DFT results

Within r²SCAN+rVV10, monoclinic Al1 S4 Ta1 [P2/m] (remark: has imaginary modes; without LO-TO splitting) is found to have a highest phonon wavenumber at q = 0 (without LO–TO splitting) of 417 cm⁻¹.
Within r²SCAN+rVV10, triclinic ordered GeSe0.875S0.125 [P-1] (remark: without LO-TO splitting) is found to have a highest phonon wavenumber at q = 0 (without LO–TO splitting) of 286 cm⁻¹.
monoclinic La1 O4 Y1 [Cm] was studied in DFT-r2SCAN (remark: without LO-TO splitting), where its highest phonon wavenumber at q = 0 (without LO–TO splitting) equals 853 cm⁻¹.
orthorhombic ZnGeN2 [Pna2_1] (uniaxially strained by -2% along [100]) was studied in DFT-r2SCAN (remark: without LO-TO splitting), where its highest phonon wavenumber at q = 0 (without LO–TO splitting) equals 791 cm⁻¹. Measurements on unstrained ZnGeN2 (Pna21) find a highest zone-centre phonon of 785.9 cm⁻¹ (single crystal, polarized micro-Raman).
Within MACE-MPA-0 (machine-learned potential), chalcopyrite ZnSnAs2 [I-42d] (remark: without LO-TO splitting) is found to have a highest phonon wavenumber at q = 0 (without LO–TO splitting) of 231 cm⁻¹.
tetragonal ordered SrScIn0.75Ga0.25 [I4mm] ([110] axis strained by +2%, remaining dimensions unchanged) was studied in PET-OMat-S (machine-learned potential) (remark: without LO-TO splitting), where its highest phonon wavenumber at q = 0 (without LO–TO splitting) equals 207 cm⁻¹.
Within EAM (force field), monoclinic Al4 Ta1 Ti3 [C2/m] (remark: without LO-TO splitting) is found to have a highest phonon wavenumber at q = 0 (without LO–TO splitting) of 296 cm⁻¹.
Within DFT-HSE06, orthorhombic Ga2 Mg3 Rh1 [Immm] (remark: doubtful: it relaxed to a cell whose proportions differ from the given one's by over 8%; without LO-TO splitting) is found to have a highest phonon wavenumber at q = 0 (without LO–TO splitting) of 291 cm⁻¹.
tetragonal Ca1 Ga2 Ru1 [P4/mmm] was studied in DFT-HSE06 (remark: without LO-TO splitting), where its highest phonon wavenumber at q = 0 (without LO–TO splitting) equals 235 cm⁻¹.
Within DFT-r2SCAN, Pb2SeTe [P4/mmm] (remark: without LO-TO splitting) is found to have a highest phonon wavenumber at q = 0 (without LO–TO splitting) of 78 cm⁻¹.
Within PET-OMat-S (machine-learned potential), Ge5SnS5Se [Pm] (remark: without LO-TO splitting) is found to have a highest phonon wavenumber at q = 0 (without LO–TO splitting) of 263 cm⁻¹.
Within DFT-PBEsol, trigonal N2 Ru1 W1 [P3m1] (remark: without LO-TO splitting) is found to have a highest phonon wavenumber at q = 0 (without LO–TO splitting) of 731 cm⁻¹.
InVO4 [Cmcm] was studied in DFT-r2SCAN (remark: without LO-TO splitting), where its highest phonon wavenumber at q = 0 (without LO–TO splitting) equals 943 cm⁻¹. In the lab, InVO4 (Cmcm) shows a highest zone-centre phonon of 918 cm⁻¹ (Raman).
Within DFT-PBEsol, Ba2CoZnN [P4/mmm] (remark: without LO-TO splitting) is found to have a highest phonon wavenumber at q = 0 (without LO–TO splitting) of 804 cm⁻¹.
inverse spinel MgGa2O4 [Imma] was studied in DFT-r2SCAN (remark: without LO-TO splitting), where its highest phonon wavenumber at q = 0 (without LO–TO splitting) equals 733 cm⁻¹. As measured, MgGa2O4 (alloy, Fd-3m) has a highest zone-centre phonon of 744 cm⁻¹ (Raman).
Within rev-vdW-DF2, galena (PbS) (under +3% shear between [110] and [001]) (remark: without LO-TO splitting) is found to have a highest phonon wavenumber at q = 0 (without LO–TO splitting) of 64 cm⁻¹. As measured, unstrained PbS (Fm-3m) has a highest zone-centre phonon of 65 cm⁻¹ (at 300 K).
Within MACE-MPA-0 (machine-learned potential), orthorhombic Bi1 Cs1 Na2 [Pmmn] (remark: without LO-TO splitting) is found to have a highest phonon wavenumber at q = 0 (without LO–TO splitting) of 171 cm⁻¹.
cubic ordered BaZr0.5Ti0.5O3 [Fm-3m] was studied in DFT-r2SCAN (remark: without LO-TO splitting), where its highest phonon wavenumber at q = 0 (without LO–TO splitting) equals 780 cm⁻¹.
triclinic Fe2 O14 P4 Sr1 [P-1] was studied in r²SCAN+U (remark: without LO-TO splitting), where its highest phonon wavenumber at q = 0 (without LO–TO splitting) equals 1233 cm⁻¹.
double perovskite Sr2GaTaO6 [Fm-3m] was studied in DFT-r2SCAN (remark: has imaginary modes; without LO-TO splitting), where its highest phonon wavenumber at q = 0 (without LO–TO splitting) equals 870 cm⁻¹.
cubic ordered LiTa0.75Nb0.25O3 [Im-3m] was studied in SevenNet-0 (machine-learned potential) (remark: without LO-TO splitting), where its highest phonon wavenumber at q = 0 (without LO–TO splitting) equals 942 cm⁻¹.
Within DFT-PBEsol, orthorhombic As2 B3 Sb1 [Imm2] (remark: without LO-TO splitting) is found to have a highest phonon wavenumber at q = 0 (without LO–TO splitting) of 685 cm⁻¹.
Within DFT-PBEsol, monoclinic Ga1 Mg1 Se2 Te2 Tl1 [C2] (under +4.5% shear between [001] and [010]) (remark: without LO-TO splitting) is found to have a highest phonon wavenumber at q = 0 (without LO–TO splitting) of 257 cm⁻¹.
tetragonal Hf2 Si1 [I4/mcm] was studied in HSEsol (remark: without LO-TO splitting), where its highest phonon wavenumber at q = 0 (without LO–TO splitting) equals 354 cm⁻¹.